Calculated properties

quartz (SiO₂) in #152, +1% biaxial strain in the (0001) plane by PET-OMat-S+D3(BJ) (machine-learned potential) => volume 13 Å³ per atom [measured: unstrained SiO2 (P3221): volume = 12.56 Å³/atom (298 K, diffraction)]
CoMn₂O₄ in #8 by r2SCAN+U => volume 11 Å³ per atom
Li₂PdPt in #187 by PBE => volume 14 Å³ per atom
Li₃FeF₆ in #146 by PBE+U => volume 10 Å³ per atom
NaFeO₂ in #227 by r2SCAN+U => volume 10 Å³ per atom [measured: NaFeO2 (Pna21): volume = 13.60 Å³/atom (diffraction)]
luzonite-type In₀.₂₅Ga₀.₇₅P in #215 by GFN1-xTB (tight binding) => volume 23 Å³ per atom
RbLuZnSe₃ in #63 by r2SCAN => volume 28 Å³ per atom
CaMnN₂ in #122 by PBEsol => volume 12 Å³ per atom
CsAuPo in #194 by r2SCAN => volume 40 Å³ per atom
AuPd₂In in #164 by AM05 => volume 17 Å³ per atom
ordered Zr₀.₂₅Ti₀.₇₅N in #221 by PBEsol => volume 10 Å³ per atom
antiperovskite MgCNi₃ by revPBE => volume 11 Å³ per atom